Reported measurements

formula & method & unit-cell volume \\
\hline
Eu3Ga2P4 (C2/c, Z = 4, 90 K, diffraction) & experiment & 864.1 Å³, or 24.00 Å³ per atom \\
C4S3N5 (P-1, 24 atoms per cell, 293 K, diffraction) & experiment & 342.2 Å³, or 14.26 Å³ per atom \\
LaNi5 (P6/mmm, 6 atoms per cell) & experiment & 86.68 Å³, or 14.45 Å³ per atom \\
Bi (trigonal, R-3m, hexagonal axes, 6 atoms per cell) & experiment & 212.6 Å³, or 35.44 Å³ per atom \\